Computed values

compound	symmetry	case	theory	result	experiment
BaCrF7	P21/c	-	r²SCAN+U	E above hull 16 meV atom⁻¹; density of states at the Fermi energy 0.47 per eV per atom; unenhanced Sommerfeld coefficient γ 9.99 mJ/(mol K²); density 4.19 g cm⁻³	-
trigonal TiNb3S4Se4	No. 156	P = 6 GPa	PBEsol+DMFT	Sommerfeld parameter γ 24.97 mJ/(mol K²)	-
tetragonal Ba2Mg3InGe4	No. 115	-	DFT (r2SCAN)	E above hull 34 meV atom⁻¹; E_coh 3.22 eV atom⁻¹; density of states at the Fermi energy 0.15 per eV per atom; unenhanced Sommerfeld coefficient γ 3.5 mJ/(mol K²); density 4.97 g cm⁻³	-
monoclinic MnPdAu4	No. 12	-	DFT (r2SCAN)	E above hull 64 meV atom⁻¹; E_coh 3.68 eV atom⁻¹; density of states at the Fermi energy 0.32 per eV per atom; unenhanced Sommerfeld coefficient γ 4.50 mJ/(mol K²); density 15.56 g cm⁻³; formation enthalpy with spin-orbit coupling -0.181 eV atom⁻¹	-
monoclinic RuP (ruthenium monophosphide)	No. 14	-	r²SCAN, harmonic	ω_upper/ω_lower of the lowest phonon gap (r2SCAN, 1 if none) 1; zero-point energy (ZPE) calculated with r2SCAN 47.5 meV atom⁻¹; r2SCAN phonon entropy Sph(298 K) 48.6 J/(mol K)	-
Er2Ti2O7	Fd-3m	-	DFT (r2SCAN)	phonon contribution to the entropy (T = 50 K) 31 J/(mol K); phonon contribution to the entropy (T = 100 K) 76 J/(mol K); phonon contribution to the entropy (T = 200 K) 167 J/(mol K); phonon contribution to the entropy (T = 298 K) 244 J/(mol K); phonon contribution to the entropy (T = 600 K) 410 J/(mol K); phonon contribution to the entropy (T = 1000 K) 544 J/(mol K)	standard entropy = 272 J/(mol K) (298.15 K, adiabatic calorimetry)
orthorhombic V3N2	No. 31	-	PBEsol, harmonic	PBEsol first phonon gap edge ratio (upper/lower, 1 if gapless) 1.1; E_ZPE from PBEsol phonons 74.4 meV atom⁻¹; vibrational entropy at 298 K (PBEsol) 76.5 J/(mol K); volumetric heat capacity at 298 K (PBEsol, harmonic approximation) 3.178 MJ/(m³·K)	-
cubic Pt3Ga7	No. 229	-	DFT (r2SCAN)	E above hull 9 meV atom⁻¹; E_coh 4.25 eV atom⁻¹; density of states at the Fermi energy 0.23 per eV per atom; unenhanced Sommerfeld coefficient γ 5.5 mJ/(mol K²); density 10.47 g cm⁻³; formation enthalpy with spin-orbit coupling -0.546 eV atom⁻¹	-
monoclinic Be2Sn2As3P	No. 5	-	harmonic phonons in HSE06 (as a correction to r²SCAN's)	HSE06 vibrational entropy S_vib at 298 K 214.4 J/(mol K); CV (298 K, harmonic, HSE06) 170.4 J/(mol K); upper-to-lower edge frequency ratio of the lowest phonon band gap (HSE06, 1 if no gap) 1.19; maximum HSE06 phonon frequency at Γ (no NAC) 557 cm-1; HSE06 most negative phonon frequency (0 if no imaginary modes) 0 cm-1; lowest zone-center optical phonon frequency (HSE06, imaginary shown as negative) 89 cm-1	-
tetragonal Ba4SrMg	No. 123	-	DFT (r2SCAN)	E above hull 26 meV atom⁻¹; E_coh 1.96 eV atom⁻¹; density of states at the Fermi energy 0.97 per eV per atom; unenhanced Sommerfeld coefficient γ 13.74 mJ/(mol K²); density 3.17 g cm⁻³	-
orthorhombic Y2Ir2Co	No. 71	P = 15 GPa	PBEsol+DMFT	Sommerfeld parameter γ 32.000 mJ/(mol K²)	-
orthorhombic InPd4Bi3	No. 44	-	PBEsol+DMFT	Sommerfeld parameter γ 8.144 mJ/(mol K²)	-
trigonal Rh3NiGa2	No. 164	uniaxially strained by -3% along [1-100]	PBEsol+DMFT	Sommerfeld parameter γ 27.462 mJ/(mol K²)	-
cubic Ta2VIr	No. 225	-	DFT (r2SCAN)	E above hull 114 meV atom⁻¹; E_coh 7.36 eV atom⁻¹; density of states at the Fermi energy 0.28 per eV per atom; unenhanced Sommerfeld coefficient γ 2.64 mJ/(mol K²); density 16.02 g cm⁻³; formation enthalpy with spin-orbit coupling -0.462 eV atom⁻¹	-
cubic ScRuPtGa	No. 216	-	DFT (r2SCAN)	E above hull 0.0 meV atom⁻¹; E_coh 5.57 eV atom⁻¹; density of states at the Fermi energy 0.10 per eV per atom; unenhanced Sommerfeld coefficient γ 0.96 mJ/(mol K²); density 11.26 g cm⁻³; formation enthalpy with spin-orbit coupling -0.851 eV atom⁻¹	-
LaAl3Te6	C2/c	-	PET-MAD, harmonic, on a structure that the potential relaxed and DFT didn't	upper-to-lower edge frequency ratio of the lowest phonon band gap (machine-learning potential, 1 if no gap) 1.67; zero-point energy from a machine-learned potential 27.7 meV atom⁻¹; vibrational entropy at 298 K from a machine-learning potential 404 J/(mol K)	-